DFT results

Q: What does PBEsol give for Hf₄MnRu₇Ta₄ (P-43m)?
A: The calculated electronic band gap is 0.00 eV.

Q: What does r2SCAN give for La6RuAg5 (Cmmm)?
A: The average imaginary part of the interband relative permittivity (800–2500 nm) is 27.

Q: What does PBEsol+DMFT give for AgAl₃Ti₂ (Cmmm)?
A: The maximum PM-phase persistent d-shell moment is 0.188 μB, the largest instantaneous d-shell magnetic moment is 1.665 μB and the mass enhancement factor is 1.192.

Task: estimate the rev-vdW-DF2 result for BaF₄Zn (Cmc2₁).
Answer: cell volume per atom 15.0 Å^3/atom
Experiment gives it a volume of 14.79 Å³/atom (50 K, diffraction).

Q: What does r²SCAN+U give for the (010) surface of Co₃Cr₄O₂₄P₆ (P-1) (O (out of CrO₃) termination above CrO₂ (out of CrO₃) and P)?
A: The energy of filled surface states above the top of the valence band is 0.34 eV, the surface LUMO depth below the bulk conduction band minimum is 0.50 eV and the mean in-plane tensile surface stress is 1.5 N/m.

Task: estimate the r2SCAN result for B₆Mo₂V₃ (Cmmm).
Answer: maximum ρλ over the transport axes 13.6 ×10⁻¹⁶ Ω m²

Q: What does r2SCAN give for the (110) surface of chalcopyrite N₂SnZn (6.7 Å thick layer)?
A: The E_vac − E_VBM is 5.59 eV.

Q: What does EV93 give for antiperovskite OSnSr₃ (Pm-3m) (-2% (001) biaxial strain)?
A: The R at 589 nm is 35.32 %, the real refractive index (589 nm) is 3.220, the extinction coefficient at 589 nm is 1.451, the real refractive index (193 nm) is 0.926 and the extinction coefficient at 193 nm is 1.401.

Task: estimate the HSE06 result for Tl3Cr2O8 (R-3m).
Answer: calculated electronic band gap 0.76 eV

Q: What does r2SCAN give for Ca6GeO8 (Fm-3m) (remark: without LO-TO splitting)?
A: The highest optical phonon frequency at Γ is 535 1/cm.

Q: What does r2SCAN give for Ga₂In₃Zn₉ (Immm)?
A: The maximum ρλ over the transport axes is 9.71 ×10⁻¹⁶ Ω m².

Q: What does r²SCAN+rVV10 give for ordered CsGaTe₀.₅S₁.₅ (Cm)?
A: The distance between the nearest gallium and sulfur atoms is 2.27 angstrom, the distance between the nearest gallium and tellurium atoms is 2.61 angstrom and the distance between the nearest cesium and sulfur atoms is 3.44 angstrom.

Q: What does r²SCAN+rVV10 give for CuF₈Nb (C2/m)?
A: The net spin moment is 0.00 μ_B/atom.

Q: What does r²SCAN+rVV10 with HSE06 band edges give for Pm-3m TbZn(110) on Pnma Bi2S3(100) (remark: this method failed a lab check: a barrier's change between two metals on one substrate; 4f levels left out)?
A: The barrier height Φ_Bn is -0.161 eV and the barrier height Φ_Bp is 1.79 eV.

Q: What does r2SCAN give for 2H-AgGaO₂ (P6₃/mmc)?
A: The valence-band separation E_v1 − E_v2 is 0.00 eV.

Q: What does PBEsol give for In3AlGa2P6 (C2/m)?
A: The polycrystalline transverse sound velocity is 2.386 km s⁻¹ and the θ_D from the mean sound velocity is 303.2 K.

Q: What does r2SCAN give for GaNTiY₂ (P4/mmm)?
A: The Y 4d PDOS at E_F (states/eV/Y atom) is 0.47, the Ti 3d PDOS at E_F (states/eV/Ti atom) is 0.58, the Ga 4s PDOS at E_F (states/eV/Ga atom) is 0.007, the Ga 4p PDOS at E_F (states/eV/Ga atom) is 0.11 and the N 2p PDOS at E_F (states/eV/N atom) is 0.016.

Task: estimate the GW (G0W0 from r²SCAN) result for CuAu-I In₀.₅Al₀.₅As.
Answer: calculated direct band gap 1.72 eV, spectral weight of the quasiparticle peak at the VBM 0.77, Z(CBM) 0.79, calculated band gap with SOC 1.62 eV and calculated SOC-corrected minimum direct gap 1.62 eV

Q: What does r2SCAN give for B₄La (P4/mbm)?
A: The La 5d PDOS at E_F (states/eV/La atom) is 0.22, the La 4f PDOS at E_F (states/eV/La atom) is 0.055 and the B 2p PDOS at E_F (states/eV/B atom) is 0.064.

Q: What does HSE06 give for Ca₂O₄Si (P2₁/m)?
A: The ion-clamped dielectric constant is 2.86, the index of refraction (n) is 1.69, the linear birefringence is 0.028, the reflectivity below the band gap is 0.066 and the optical polarizability is 8.36 Å³ per formula unit.
Experiment gives Ca2O4Si (β (larnite), P21/c) a refractive index of 1.715 (at 589 nm). Experiment gives Ca2O4Si (β, P21/c) a size of the birefringence of 0.016.

Q: What does HSE06 give for C₇S₈SbY₁₆ (P-1)?
A: The formation energy is -1.45 eV atom⁻¹.

Task: estimate the r2SCAN result for ordered In₀.₅Ga₁.₅O₃ (P-1) (calculated at 300 K).
Answer: third-order anharmonic force in classically sampled thermal configurations as a percent of the harmonic force 15, Γ_4ph as a percentage of Γ_total for heat-carrying phonons 4 and Wigner coherence term as a percentage of total κ_L 4

Q: What does r²SCAN+U+rVV10 give for CoF₁₂O₄S₂Sb₂ (P-1)?
A: The electron m* at 42° relative to the a–b plane normal is 3.8 mₑ, the m_e* at 31° from the (100) plane normal is 13 mₑ and the m_e* at 26° from b is 17 mₑ.

Task: estimate the vdW-DF3-opt1 result for MoReS₃Se (Pmm2).
Answer: density of states within about 0.4 eV of the Fermi energy 0.498 states/eV per atom

Q: What does HSE06 give for Sr2ZnGa4Ge3 (P-4m2)?
A: The density of states within about 0.4 eV of the Fermi energy is 0.225 states/eV per atom.

Q: What does r²SCAN with HSE06 band edges give for Li on Sr's site in SrTiSiO5 (C2/c)?
A: The unpaired electron number in the q = +2 state is 1, the unpaired electron number in the q = +1 state is 0.00, the unpaired electron number in the q = 0 state is 1 and the unpaired electron number in the q = -1 state is 0.00.

Task: estimate the r²SCAN+rVV10 result for alpha-C₂H₂O₄.
Answer: energy above the hull (EAH) 95 meV atom⁻¹, E_coh 5.02 eV atom⁻¹ and theoretical density 2.08 g/cc

Task: estimate the r2SCAN result for Mg₁₄NbSb (Amm2).
Answer: Bader volume averaged over Mg sites 16.8 Å^3, Bader volume averaged over Nb sites 61.6 Å^3 and Bader volume averaged over Sb sites 44.9 Å^3

Task: estimate the r²SCAN+U result for Cl₆CsRb₂U (P2₁/c).
Answer: electron effective mass 0.53 mₑ

Task: estimate the r²SCAN+rVV10 result for AgSb2TeSe3 (R-3m).
Answer: mean on-site interatomic force constant (IFC) for Ag 62 N/m, mean on-site interatomic force constant (IFC) for Sb 81 N/m, mean on-site interatomic force constant (IFC) for Te 67 N/m and mean on-site interatomic force constant (IFC) for Se 78 N/m

Task: estimate the SevenNet-0 (machine-learned potential) result for CuGe₂SiSr (I4mm).
Answer: cell volume per atom 19.6 Å^3/atom

Q: What does HSE06 give for monoclinic O₃Sc₂ (+1.5% axial strain in the [001] direction)?
A: The calculated minimum direct band gap is 5.487 eV.
Experimentally, unstrained O3Sc2 (Ia-3) has a band gap of 6.0 eV (approximate).